First-principles data

KAg4F4 (potassium silver fluoride) (space group Cmmm), without spin polarization / r²SCAN / ρ: 6.39 g cm⁻³ / atomisation energy per atom: 3.21 eV per atom / N(EF): 0.076 per eV per atom
Zr2Ag (space group I4/mmm) / r²SCAN / lowest zone-center optical phonon frequency (negative if imaginary): 115.6 cm⁻¹ / ρab (phonon-limited, 300 K): 27.79 micro-ohm cm / ρph(300 K) along c: 21.50 micro-ohm cm / electron-phonon interaction constant lambda: 0.331 / electron mean free path at 300 K: 7.692 nm
Sc9Ru4Rh3 (space group Pm-3m) / r²SCAN / ρ: 6.79 g cm⁻³ / atomisation energy per atom: 5.54 eV per atom / N(EF): 0.56 per eV per atom
Hg2UO4 (space group R-3m) / r²SCAN+rVV10 / ρ: 10.44 g cm⁻³ / atomisation energy per atom: 4.68 eV per atom
KSiBO4 (space group P63) / DD-r²SCANH / calculated band-gap energy: 9.60 eV
La3Ag2Au2Sn4 (space group Imm2) / GGA-PBEsol / ρ: 9.331 g cm⁻³ / avg. NN distance rNN: 2.901 Å / cell parameter a: 4.693 Å / lattice constant b: 15.60 Å / lattice parameter c: 7.299 Å / average distance from Ag to its 5 nearest neighbors: 2.830 Å
AgGaTe2 (silver gallium telluride) (space group P-4m2) / HSE06 with spin-orbit coupling / calculated band-gap energy: 0.31 eV; vs measured: AgGaTe2 (chalcopyrite, I-42d): band gap = 1.35 eV
zinc-blende BP (space group F-43m) / GGA-PBEsol / direction-averaged lattice contribution to the thermal conductivity at 300 K: 515.7 W m⁻¹ K⁻¹ / average lattice thermal conductivity of the isotopically pure crystal at 300 K: 577.1 W m⁻¹ K⁻¹; vs measured: thermal conductivity = 4.6 W/(cm K) (zincblende)
NaPd2Si2 (sodium palladium silicide) (space group I4/mmm) / r²SCAN / ρ: 5.72 g cm⁻³ / atomisation energy per atom: 4.21 eV per atom / N(EF): 0.38 per eV per atom
LiCa4B3N6 (space group Im-3m) / a calculation of effective masses (r²SCAN on HSE06's structure, without spin-orbit coupling) / average hole effective mass: 0.86 m_0 / electron effective mass for density of states calculations: 0.43 m_0 / effective electron mass mn* in the direction of lowest mass: 0.44 m_0 / effective electron mass mn* in the direction of largest mass: 0.44 m_0 / energy separation to the next conduction band at the CBM: 0.99 eV / hole density-of-states effective mass: 1.76 m_0
CuVO2 (space group P63/mmc) / a learned potential, on a structure that the potential relaxed and DFT didn't / MLIP-relaxed volume (no DFT relaxation): 11.19 Å3/atom / MLFF formation energy E_form of the MLFF-optimised structure without DFT re-optimisation: -1.839 eV per atom / ΔE_MLIP vs. competing phases (MLIP-relaxed, not DFT-relaxed): 21 meV/atom
Cs2PdBr5 (space group I4/mmm), compare: elements / RPBE / GGA-RPBE atomic volume: 45.12 Å3/atom / RPBE formation energy: -1.095 eV per atom
CsSbBr6 (space group F-43m) / r²SCAN+rVV10 / net spin moment: 0.00 μ_B/atom
ScAlO3 (scandium aluminum oxide) (space group R3c) / GGA-PBEsol / ε(0): 15.2
Cu3CTe (space group Pmmm) / PET-OMAD-S (machine-learned potential) (remark: without LO-TO splitting) / top zone-centre optical mode: 721 cm⁻¹
IrSbTe (space group P213) / GGA-PBE / calculated minimum direct energy gap: 1.06 eV
NaIn(OH)4 (space group P1) / HSE / calculated band-gap energy: 4.85 eV
Rb2MgCl4 (rubidium magnesium chloride) (space group I4/mmm) / r²SCAN+rVV10 / dn_avg/dP: 14.86 10⁻³ per GPa / max. stress optical coefficient (SOC): 6.62 per TPa / maximum acousto-optical figure of merit n⁶p²/(ρv³) for longitudinal sound waves: 5.80 10⁻¹⁵ s³/kg / highest value of the Brillouin figure n⁷p²/(ρv): 140.2 10⁻⁹ m² s/kg
Pt/Ir(111) slab with an applied strain of +2% / PBE / d-band centre (εd): -2.58 eV / minimum energy change for swapping with a second-layer atom: 0.51 eV / vertical distance of OH above the scaling line: 0.11 eV / overpotential η of oxygen reduction: 0.711 V / hydrogen evolution overpotential: 0.18 V
Hg3O2(NO3)2 (space group R-3m) / r²SCAN+rVV10 / V/N: 13.2 Å3/atom; vs measured: Hg3O2(NO3)2 (Pbca): volume = 14.07 Å³/atom (diffraction)
SrNi2B2 (space group Cmcm) / r²SCAN / ρ: 5.02 g cm⁻³ / energy relative to the most stable decomposition products: -48 meV/atom / atomisation energy per atom: 5.09 eV per atom / N(EF): 0.34 per eV per atom
CuMnH2F6 (space group P21/c) / a learned potential, on a structure that the potential relaxed and DFT didn't / MLIP-relaxed volume (no DFT relaxation): 11.64 Å3/atom / MLFF formation energy E_form of the MLFF-optimised structure without DFT re-optimisation: -2.077 eV per atom / ΔE_MLIP vs. competing phases (MLIP-relaxed, not DFT-relaxed): 45 meV/atom
RbTlH2 (rubidium thallium hydride) (space group Cmcm) / r²SCAN / E_f: -0.08 eV per atom
TlLuSe2 (thallium lutetium selenide) (space group R-3m) / r²SCAN+rVV10 / ρ: 8.09 g cm⁻³ / energy relative to the most stable decomposition products: -75 meV/atom